Calculated properties

Al2MgSe4 spinel by DFT (PBE) => E_form -0.95 eV atom⁻¹
rock-salt CNb, spin-restricted by r2SCAN meta-GGA => crystallographic density Dx 7.74 g/cm³, cohesive energy per atom 7.66 eV atom⁻¹, N(EF) 0.35 per eV per atom; vs lab value: CNb (Fm-3m): cohesive energy = 384 kcal/mol; CNb (cubic, Fm-3m): density = 7.82 g/cm³ (theoretical (fully dense))
rock-salt SSc by r2SCAN meta-GGA => electron-phonon coupling parameter 0.913, mean free path le of conduction electrons at 300 K 2.608 nm; vs lab value: electron–phonon coupling constant = 0.61 (rocksalt, ceramic, by McMillan's formula, specific heat with McMillan formula)
gadolinium aluminum germanide (GdAl3Ge) (P3m1) by r2SCAN meta-GGA => net magnetic moment μ 0.00 μ_B/atom
CdAs2 (I4122), -0.8% biaxial strain in the (001) plane by RPBE => average volume per atom 27.2 Å3/atom
Cs3FH4Pd (P4/mmm) by HSE06 hybrid DFT => calculated energy gap 2.95 eV
monoclinic GaAlO3 (C2/m), (110) surface, 11.6 Å film by DFT (PBEsol) => valence band maximum below the vacuum level 5.93 eV
WOCl2 (P42/mcm) by r2SCAN+U => calculated smallest direct gap 1.59 eV
C3MgN6Na4 (Im-3m) by r2SCAN meta-GGA => net magnetic moment μ 0.00 μ_B/atom
Cs4Pt8Cd3Zn (P2/m) by DFT (PBE) => crystallographic density Dx 8.43 g/cm³, cohesive energy per atom 3.39 eV atom⁻¹, N(EF) 0.55 per eV per atom
AgBiCdO4 (P2/m) by r2SCAN+rVV10 => crystallographic density Dx 6.77 g/cm³, ΔE vs. competing phases 120 meV per atom, cohesive energy per atom 3.46 eV atom⁻¹
intermetallic Zr3Be5Zn (P-6m2) by r2SCAN meta-GGA => crystallographic density Dx 4.98 g/cm³, ΔE vs. competing phases 48 meV per atom, cohesive energy per atom 4.37 eV atom⁻¹, N(EF) 0.57 per eV per atom